Calculated properties

C8H20N6O4S2 [P-1] by r2SCAN+rVV10 => volume 8.8 Å³ per atom [observed: volume 9.39 Å³/atom (298 K, diffraction)]
IrMg3O6 [R-3] by DFT (r2SCAN) => net magnetic moment 0.00 μB per atom
HgLi3Na3Br8 [R-3m] by hybrid DFT (HSE06) => computed band gap 2.99 eV
Cr3Al2CoS8 [R3m], at 300 K by DFT (r2SCAN) => cubic forces at classical thermal displacements percent of harmonic 16, four phonon percent of heat carrying phonons scattering 4, tunnelling percent of conductivity 1
SnBa2Te3 [C2/c], +1.5% biaxial strain in the (001) plane by DFT (r2SCAN) => energy relative to the unstrained cell 3.083 meV/atom, mean in-plane stress, positive in tension 0.843 GPa
Cu2UO10P2 [C2/m], neutral P vacancy, P-rich by DFT (r2SCAN) => unrelaxed formation energy 16.09 eV, change of net moment 1 μB
CoHo2BaO5 [Pnma] by r2SCAN+U => hole mass (along a) 27 m_e, hole mass (along b) 43 m_e
ordered Mg0.5Zn0.5Pt [P4/mmm] by DFT (r2SCAN) => formation energy -0.78 eV per atom
AlInAu2Ag2Li2 [P-4m2] by DFT (r2SCAN) => states at the Fermi level per eV per atom of its element (Ag 4d) 0.051, states at the Fermi level per eV per atom of its element (Au 5d) 0.079, states at the Fermi level per eV per atom of its element (In 5s) 0.080, states at the Fermi level per eV per atom of its element (In 5p) 0.58, states at the Fermi level per eV per atom of its element (Al 3p) 0.53
Pb2NaIO6 [P2_1/c] by hybrid DFT (HSE06) => computed least direct gap 4.43 eV, computed band gap with spin-orbit coupling 4.03 eV, computed least direct gap with spin-orbit coupling 4.11 eV
a-Sb41Te59 by r2SCAN+rVV10 (remark: a learned potential made the glass) => harmonic heat capacity (500 K) 0.198 J/(g K), harmonic heat capacity (600 K) 0.198 J/(g K)
ZnCaAsF [P4/nmm], electron transport by r2SCAN + SOC => Seebeck coefficient at 900 K (doping 1e+18 per cm³) -547 μV/K, Seebeck coefficient at 900 K (doping 1e+19 per cm³) -352 μV/K, Seebeck coefficient at 900 K (doping 1e+20 per cm³) -183 μV/K, Seebeck coefficient at 900 K (doping 1e+21 per cm³) -92 μV/K
rhombohedral trinickel disulphide, (11-20) facet, outermost layer Ni, subsurface 2 Ni and, on the other side, outermost layer 2 S, subsurface 2 Ni by DFT (r2SCAN) => mean surface energy 1.12 J/m², mean tensile surface stress averaged over directions 0.1 N/m
AlGa2PAs2 [I-4m2] by DFT (LDA) => bulk modulus 81 GPa
InGa3Sb2As2 [Amm2] by DFT (PBEsol) => lowest optical phonon at the zone centre (negative if imaginary) 33.10 cm⁻¹
Cr2N (chromium heminitride) [P-31m] by hybrid DFT (HSE06) => computed band gap 0.00 eV [observed: band gap 0 eV (metallic, no gap)]